KNa2Cu3P2 [R-3m, No. 166], temperature: 300, carriers: electrons, doping: 19 by r2SCAN => electronic permittivity, as AMSET was given it 10.0, static permittivity, as AMSET was given it 14.2, polar phonon's effective energy 24 meV, longitudinal modulus, as AMSET was given it 71 GPa
Ruddlesden-Popper Sr2TiO4 [I4/mmm] by a calculation of effective masses (r²SCAN on HSE06's structure, without spin-orbit coupling) => hole mass in the heaviest direction 2.71 mₑ, holes' distance to the next band at their edge 0.20 eV, electrons' least distance to the next band, among the states near their edge 0.78 eV, holes' least distance to the next band, among the states near their edge 0.12 eV
SrGaSiH [P3m1] by PBE => volume 19 Å³/atom [lab value: volume 19.00 Å³/atom (diffraction)]
Hf5C4 [P-3m1, No. 164], spin polarization neglected by r2SCAN => volume 14 Å³/atom
GeSiC2 [P-4m2, No. 115], +1% uniaxial deformation along [001] by PBEsol => elastic constant C13 119.9 GPa, elastic constant C33 355.8 GPa, elastic constant C44 210.2 GPa, energy relative to the unstrained cell 0.941 meV/atom, uniaxial stress, positive in tension 2.911 GPa, Poisson's ratio (Hill average) 0.174
Zr5Te4 [I4/m, No. 87] by r²SCAN+rVV10 => mean absorption of a small sphere in water from 700 to 1350 nm 7.2 μm² per μm³, mean absorption of a small sphere in water from 400 to 700 nm 19.4 μm² per μm³
Sr3LaInO6 [R-3c, No. 167] by a learned potential, which relaxed it where DFT didn't => volume, as a learned potential alone relaxes it 15.52 Å³ per atom, formation energy, as a learned potential alone relaxes it -2.927 eV per atom, energy above rivals, as a learned potential alone relaxes it 65 meV per atom
In3GaO6 [R3, No. 146], tin replacing indium (site 3 of 3), substitution level 1/12 by AM05 (remark: doubtful: it includes the strain energy of another functional's geometry) => substitution energy 0.5 eV
sodium manganese dioxide (NaMnO2) [C2/m, No. 12] by r²SCAN+U+rVV10 => density 4.22 g/cm³, energy above competing phases 43 meV/atom [lab value: NaMnO2 (β, Pmmn): density 4.2 g/cm³]
Ba5Nb2O10 [Pm, No. 6] by r2SCAN => volume 17 Å³/atom
γ2′-AuCd by PET-OMAD-S (machine-learned potential) => volume 18 Å³/atom [lab value: volume 18.27 Å³/atom (diffraction)]
HfZr2NbN4 [P-6m2] by PBEsol (remark: without LO-TO splitting) => highest zone-center phonon 658 cm-1
TaRhAl2 [P4/mmm] by PBE => calculated band gap 0.0 eV
LaLuV2O8 [I-4m2, No. 119] by LDA => electron effective mass 1.07 m_e
calcium fluoride (CaF2) [Fm-3m, No. 225] by HSE06@PBE => calculated band gap 9.5 eV [lab value: band gap 12.2 eV]
Rb2LiAlF6 [Fm-3m, No. 225] by r2SCAN => calculated band gap 8.7 eV
Mn3Co4Rh2Ge3 [P-3m1, No. 164] by r2SCAN => largest atomic moment 3.40 μB, magnetisation 1.19 T, size of the spin polarisation at Fermi level 69 %, lead of parallel spins over the best other order 65 meV per magnetic atom
C11b TaNi2 by EAM (force field) (remark: doubtful: it relaxed to a cell whose proportions differ from the given one's by over 8%; without LO-TO splitting) => highest zone-center phonon 245 cm-1
Li2F [P-3m1, No. 164] by PBEsol => resistivity from phonons at 300 K (in the basal plane) 6.141 μΩ cm, electrons' mean free path at 300 K 23.01 nm
YScAlN3 [P3m1, No. 156] by PBEsol => volume 11 Å³/atom
Zr2Nb2Fe3 [P6/mmm, No. 191] by r2SCAN => formation energy 0.0 eV/atom
LuPt2 [Fd-3m, No. 227] by r2SCAN => magnetic moment 0.0 μB/atom
Nb3Se4 [P63/m, No. 176] by r2SCAN => root-mean-square Fermi velocity 2.16 10⁵ m/s, ratio of the highest to the lowest plasma frequency 5.18
LiAlSi [F-43m] by MACE-MPA-0 (machine-learned potential) (remark: without LO-TO splitting) => highest zone-center phonon 347 cm-1